[r2SCAN+rVV10] trigonal BaMg2Bi2(10-11) covered by tetragonal BaTe2(100): work of separation = 0.526 J/m², shortest distance across = 2.80 Å, interface dipole = 0.348 eV
[PBEsol] CsCl-type RhIn (space group Pm-3m), +1.5% uniaxial strain along [111]: volume = 16.3 Å³ per atom [experiment: unstrained RhIn (Pm-3m): volume 16.32 Å³/atom (diffraction)]
[r2SCAN + SOC] Ti2CrCoIr2Ga2 (space group P-4m2): orbital moments (spins along c, Ti) = -0.008 μB
[r2SCAN] GdY3V4O16 (space group C222), at 300 K: frequency below which heat is carried (50%) = 69 cm-1, frequency below which heat is carried (90%) = 196 cm-1
[PBEsol+DMFT at 600 K with a fixed double counting, paramagnetic] Y2AgV9S18 (space group C2/m), double counting: fixed, bands: pbesol, kelvin: 600: paramagnet's gap by DMFT = 0.0 eV, mass enhancement by DMFT = 3.02, electronic heat capacity coefficient γ by DMFT, per formula unit = 307.2 mJ/(mol K²), paramagnet's largest lasting local moment along one axis by DMFT = 1.95 μB, largest instantaneous local moment along one axis by DMFT = 2.41 μB
[r2SCAN+rVV10] NdPd2Sb (space group Pnma), no spin: density = 9.68 g/cm³, states at Fermi level = 0.267 per eV per atom
[r2SCAN] HfPd6Au5 (space group Cmmm): field gradient's asymmetry (Hf) = 0.65, quadrupole coupling size (Hf) = 152 MHz, highest NQR line (Hf) = 31.2 MHz
[r2SCAN+rVV10] Ba2Mg3Bi4 (space group Cmce): field gradient Vzz (Ba) = 1.08 ×10²¹ V/m², field gradient's asymmetry (Ba) = 0.80, quadrupole coupling size (Ba) = 6.16 MHz, highest NQR line (Ba) = 3.39 MHz